First-principles data

compound & space group & system & theory & calculated Eg [eV] & experiment \\
\hline
ST12 Ge & - & -1.5% (100) biaxial strain & DFT-HSE06 & 1.06 & - \\
BaTeSe2 & P2/m & - & DFT-HSE06 & 0.78 & - \\
rutile-type ZrO2 & - & - & DFT-r2SCAN & 4.12 & ZrO2 (P21/c): band gap 5.5 eV \\
MnB4 & Immm & - & DFT-r2SCAN & 0.00 & - \\
Mn2PtGe & P4/mmm & - & DFT-HSE06 & 0.00 & - \\
ZrAuIn & F-43m & - & DFT-HSE06 & 0.69 & - \\
Tl2ReO2F4 & C2/m & - & DFT-HSE06 & 3.22 & - \\
LaRhAl4Si2 & P4/mmm & on the lattice of SrRhAl4Si2 & DFT-HSE06 & 0.00 & - \\